## rock-salt YS [Fm-3m]
vdW-DF-cx results
isotropic shear modulus: 47.3 GPa
isotropic Young's modulus: 123 GPa
isotropic Poisson's ratio: 0.302
elastic constant C11: 261 GPa
elastic constant C12: 24.9 GPa
elastic constant C13: 24.9 GPa
measured: shear modulus = 48.88 GPa (NaCl type, polycrystal), Young's modulus = 125.5 GPa (single crystal, isotropic average of ultrasonic single-crystal elastic constants), Poisson's ratio = 0.284 (NaCl type, polycrystal), C11 = 250 GPa, C12 = 20 GPa

## NbV2O3 [No. 123]
r²SCAN results
bulk modulus: 226 GPa

## alpha-lithium hexahydroaluminate, conduction electrons
HSE06 with spin–orbit coupling results
Seebeck coefficient at 600 K (doping 1e+18 per cm³): -743 μV/K
Seebeck coefficient at 600 K (doping 1e+19 per cm³): -544 μV/K
Seebeck coefficient at 600 K (doping 1e+20 per cm³): -347 μV/K
Seebeck coefficient at 600 K (doping 1e+21 per cm³): -157 μV/K

## Mg2Hg2ZnTe5 [No. 119]
HSE06 results
computed smallest direct gap: 1.365 eV

## a-SiO2-TiO2-TeO2 (34 mol% SiO2 and 7 mol% TiO2, balance TeO2)
r2SCAN+rVV10 results
remark: a learned potential made the glass
harmonic heat capacity (100 K): 0.199 J/(g K)
harmonic heat capacity (150 K): 0.285 J/(g K)
harmonic heat capacity (200 K): 0.351 J/(g K)
harmonic heat capacity (250 K): 0.403 J/(g K)
harmonic heat capacity (300 K): 0.444 J/(g K)
harmonic heat capacity (400 K): 0.500 J/(g K)

## HgSnSe [No. 156], conduction electrons
r2SCAN with spin–orbit coupling results
remark: The undoped crystal's own electrons and holes change the coefficient by 10 μV/K or more up to 10²⁰ per cm³ at 300 K, up to 10²¹ at 600 K and up to 10²¹ at 900 K, and the second set's often at heavier doping and lower temperature too. Those values hang on the overlap, and on giving electrons and holes the same relaxation time. r2SCAN can close a real gap. HSE06 gives these bands no gap
Seebeck coefficient at 300 K (doping 1e+18 per cm³): -14 μV/K
Seebeck coefficient at 300 K (doping 1e+19 per cm³): -15 μV/K
Seebeck coefficient at 300 K (doping 1e+20 per cm³): -20 μV/K
Seebeck coefficient at 300 K (doping 1e+21 per cm³): -32 μV/K

## BaSc2Se4 [No. 62]
r2SCAN+rVV10 results
energy above hull: 0.0 meV/atom
cohesive energy: 5.21 eV/atom
density: 5.03 g/cm³

## Ba3BiSn2O9 [No. 164]
r²SCAN results
shear modulus: 87.0 GPa
Young's modulus: 217 GPa
Poisson ratio: 0.25
density: 7.41 g/cm³
hydrostatic bulk modulus: 143 GPa
universal anisotropy index: 0.04

## CaCr2Se4 [No. 10]
PBEsol+DMFT results
largest lasting moment of a d shell in the paramagnet: 3.262 μB
largest instantaneous moment of a d shell: 3.464 μB

## SrCaSe2 [P63/mmc]
r2SCAN+rVV10 results
quadrupole coupling size (Ca): 0.180 MHz
highest NQR line (Ca): 0.038 MHz
field gradient Vzz (Se): -1.35 ×10²¹ V/m²
field gradient's asymmetry (Se): 0.00

## Cmcm ZrSi2(010) on I-42m Cu2CdSnS4(001)
r2SCAN+rVV10 results
remark: this method failed a lab check: work of separation
work of separation: 2.39 J/m²

## Ca2InGaP2 [No. 99], at 3 gigapascals
r2SCAN+SOC results
volume: 23.1 Å³/atom

## chalcopyrite MgSnAs2 [I-42d], Sn on As's site
r2SCAN+rVV10 with HSE06 band edges results
emission width at 300 K (hole capture at charge -1): 0.23 eV

## Na4LiCe3O8 [No. 166]
r2SCAN+U results
magnetisation: 0.051 T
spin polarisation at Fermi level: 100 %

## mercuric telluride [No. 205]
r2SCAN+rVV10 results
shear modulus: 15 GPa
Young's modulus: 40 GPa
measured: HgTe (F-43m): shear modulus = 14.7 GPa, Young's modulus = 39.4 GPa (290 K, Hill average from single-crystal stiffnesses)

## double perovskite Sr2YSbO6, missing Sb atom
r2SCAN with HSE06 band edges results
remark: further charges may be stable
unpaired electrons (charge +3): 0.00
unpaired electrons (charge +2): 1
unpaired electrons (charge +1): 0.00
unpaired electrons (charge -1): 0.00
unpaired electrons (charge -4): 1
unpaired electrons (charge -5): 0.00